Reported measurements

According to lab measurements, CsNO3 (cubic, Pa-3, 40 atoms per cell, 440 K, X-ray powder diffraction) has a cell volume V of 724.2 Å³.
According to lab measurements, ZrFe2 (MgCu2 type, Fd-3m, 24 atoms per cell) has a cell volume V of 351.3 Å³.
According to lab measurements, Zr6Ni20P13 (P-6, Z = 1, diffraction) has a cell volume V of 488.9 Å³.
In the laboratory, YCr4Al8 (CeMn4Al8 type, I4/mmm, 26 atoms per cell) shows a cell volume V of 409.2 Å³.
In the laboratory, Sr2TbRuO6 (P21/c, 20 atoms per cell, diffraction) shows a cell volume V of 276.1 Å³.
According to lab measurements, CoC4N9H5 (P21/c, Z = 4, 293 K, diffraction) has a cell volume V of 823.1 Å³.
In the laboratory, YBaCuFeO5 (layered perovskite, P4mm, Z = 1, single crystal, 450 K, single-crystal neutron diffraction) shows a cell volume V of 115.8 Å³.
According to lab measurements, Te2Pd3Pb2 (Pmmn, 14 atoms per cell, diffraction) has a cell volume V of 322.6 Å³.
In the laboratory, ZrP2 (distorted PbCl2 type, orthorhombic, Pnma, Z = 4, Pnma setting, powder XRD) shows a cell volume V of 199.4 Å³.
According to lab measurements, Ge5Sb2Te8 (trigonal, P-3m1, Z = 1) has a cell volume V of 424.6 Å³.
In the laboratory, HoFe2Si2 (ThCr2Si2 type, I4/mmm, Z = 2) shows a cell volume V of 151 Å³.
In the laboratory, KLuH8C4O12 (I41/a, 104 atoms per cell, 293 K, diffraction) shows a cell volume V of 1145 Å³.